First-principles data

r2SCAN+rVV10 predicts that chalcopyrite GeP₂Zn has a shear modulus of 55 GPa and a Young's modulus of 137 GPa.

r2SCAN+rVV10 gives Cu₄Te₄Zr (I4̄2m) a shear modulus of 29.3 GPa, a Young's modulus of 75.6 GPa, a Poisson ratio of 0.29, a density of 6.47 g/cm³, a hydrostatic bulk modulus of 59.6 GPa and a universal anisotropy index of 0.26.

r2SCAN+rVV10 predicts that GeTe (Pnma) has a shear modulus of 14.0 GPa, a Young's modulus of 35.5 GPa, a Poisson ratio of 0.27, a density of 5.86 g/cm³, a hydrostatic bulk modulus of 22.6 GPa and a universal anisotropy index of 4.6. In the lab, GeTe (R3m) shows a shear modulus of 23.4 GPa (ultrasonic pulse-echo time of flight), a Young's modulus of 50.9 GPa (resonant ultrasound spectroscopy at room temperature), a Poisson's ratio of 0.27 (resonant ultrasound spectroscopy at room temperature), a density of 6.14 g/cm³ and a bulk modulus of 49.9 GPa.

r2SCAN meta-GGA predicts that In₈PdSc₂ (P4/mmm) has a shear modulus of 25.3 GPa, a Young's modulus of 67.8 GPa, a Poisson ratio of 0.34, a density of 7.52 g/cm³, a hydrostatic bulk modulus of 70.9 GPa and a universal anisotropy index of 0.19.

r2SCAN+rVV10 predicts that SbSeSn (R3̄m) has a shear modulus of 17.2 GPa, a Young's modulus of 43.3 GPa, a Poisson ratio of 0.26, a density of 5.93 g/cm³, a hydrostatic bulk modulus of 25.9 GPa and a universal anisotropy index of 1.4.

r2SCAN+rVV10 predicts that Tl2HgSnSe4 (I-42m) has a shear modulus of 14.7 GPa, a Young's modulus of 38.1 GPa, a Poisson ratio of 0.30, a density of 7.76 g/cm³, a hydrostatic bulk modulus of 30.7 GPa and a universal anisotropy index of 0.31. As measured, Tl2HgSnSe4 (I-42m) has a density of 7.7871 g/cm³ (tetragonal, X-ray density).

r2SCAN+rVV10 predicts that C₁₂H₁₄N₂S₆ (P1̄) has a shear modulus of 5.9 GPa, a Young's modulus of 15.3 GPa, a Poisson ratio of 0.30, a density of 1.67 g/cm³, a hydrostatic bulk modulus of 11.9 GPa and a universal anisotropy index of 2.5.

r2SCAN meta-GGA gives α-NbO₅P a shear modulus of 59.3 GPa, a Young's modulus of 134 GPa, a Poisson ratio of 0.13, a density of 4.00 g/cm³, a hydrostatic bulk modulus of 59.6 GPa and a universal anisotropy index of 0.95.

r2SCAN meta-GGA gives Cu₃Er₂RbS₅ (Cmcm) a shear modulus of 37.1 GPa, a Young's modulus of 92.7 GPa, a Poisson ratio of 0.25, a density of 5.78 g/cm³, a hydrostatic bulk modulus of 61.5 GPa and a universal anisotropy index of 0.28.

r2SCAN meta-GGA predicts that BaPd5Si2 (Immm) has a shear modulus of 39.9 GPa, a Young's modulus of 105 GPa, a Poisson ratio of 0.32, a density of 8.35 g/cm³, a hydrostatic bulk modulus of 91.6 GPa and a universal anisotropy index of 0.56.

DFT (PBEsol) predicts that Mo₂N₁₀RbTa₇ (P6̄m2) has a shear modulus of 186 GPa and a Young's modulus of 461 GPa.

r2SCAN meta-GGA gives Co₂FePd₂Pt (Cmmm) a shear modulus of 80 GPa and a Young's modulus of 210 GPa.

r2SCAN meta-GGA gives CoGa₅Ta (P4/mmm) a shear modulus of 52.7 GPa, a Young's modulus of 140 GPa, a Poisson ratio of 0.33, a density of 9.23 g/cm³, a hydrostatic bulk modulus of 136 GPa and a universal anisotropy index of 0.08.

r2SCAN meta-GGA predicts that PPdSm (P6₃/mmc) has a shear modulus of 51.9 GPa, a Young's modulus of 136 GPa, a Poisson ratio of 0.31, a density of 8.14 g/cm³, a hydrostatic bulk modulus of 117 GPa and a universal anisotropy index of 0.16.

r2SCAN meta-GGA gives ordered NiGa₀.₅Al₁.₅ (P4̄m2) a shear modulus of 54.4 GPa, a Young's modulus of 142 GPa, a Poisson ratio of 0.31, a density of 4.99 g/cm³, a hydrostatic bulk modulus of 123 GPa and a universal anisotropy index of 0.00.

r2SCAN meta-GGA gives Cu₃Ge₄MnSr₂ (P4̄m2) a shear modulus of 42.1 GPa, a Young's modulus of 106 GPa, a Poisson ratio of 0.26, a density of 6.25 g/cm³, a hydrostatic bulk modulus of 75.1 GPa and a universal anisotropy index of 0.15.